Simulation summary

Calculations on Al6B4Cu2O17 (Cm) with r2SCAN yield an atomic volume of 10.9 Å³/atom.

Calculations on elpasolite Cs2NaLuBr6 (Fm-3m) with PET-MAD-S 1.6+D3(BJ) (machine-learned potential) yield a G_Hill of 11.15 GPa, a Young's modulus (Voigt–Reuss–Hill average) of 27.97 GPa, an elastic modulus C11 of 38.20 GPa, an elastic modulus C12 of 9.40 GPa, an elastic modulus C44 of 9.39 GPa and an isotropic Poisson ratio (VRH) of 0.255.

When LuVO4 (I41/amd) is measured, the optical gap is 3.76 eV (at an unstated temperature, by optical absorption, on a single crystal). Calculations on LuVO4 (P2/c) with HSE06 yield a calculated energy band gap of 3.32 eV.

Calculations on NiPtRuV (Pmmm) with r2SCAN yield a shear modulus μ of 134 GPa, a modulus of elasticity in tension of 334 GPa, a Poisson's ratio ν of 0.25, a density of 12.8 g/cc, an inverse volume compressibility of 225 GPa and an A_U of 0.78.

Calculations on Cu2PtSr2 (Immm) with r2SCAN yield a plasma frequency ω_p of 4.19 eV, a r.m.s. Fermi speed of 5.62 ×10⁵ m/s, a ρ_0λ product of 16.8 ×10⁻¹⁶ Ω m², an ω_p,min of 2.98 eV, a maximum plasma energy ħω_p of 5.01 eV and a ρλ product along the best axis of 12.3 ×10⁻¹⁶ Ω m².

Calculations on Bi2O10S3 (C2/c) with MACE-MPA-0 (machine-learned potential) yield a G_Hill of 19.78 GPa, a Young's modulus (Voigt–Reuss–Hill average) of 49.53 GPa, an isotropic Poisson ratio (VRH) of 0.252, a longitudinal sound velocity v_l (polycrystalline) of 3.450 km s⁻¹, a polycrystalline transverse sound velocity of 1.987 km s⁻¹ and an elastic-constant Debye temperature T_D of 267.0 K.

With PBEsol, we obtain for Cu2Ga2HfMg (P-3m1) a lowest q = 0 optical phonon frequency ν_opt (minus sign if imaginary) of 83.75 cm⁻¹, a phonon resistivity ρ_ph perpendicular to c at T = 300 K of 13.13 μΩ-cm, a phonon-limited electrical resistivity ρ_c at 300 K of 12.39 μΩ-cm, a λ of 0.298 and an electronic mean free path at T = 300 K of 10.85 nm.

With the study of adsorption in HSE06 (starting from r²SCAN's structures), we obtain for a (001)-oriented Bi10Cu11S23Sb2 surface (Pm) a S adsorption energy (HSE06) of -0.29 eV.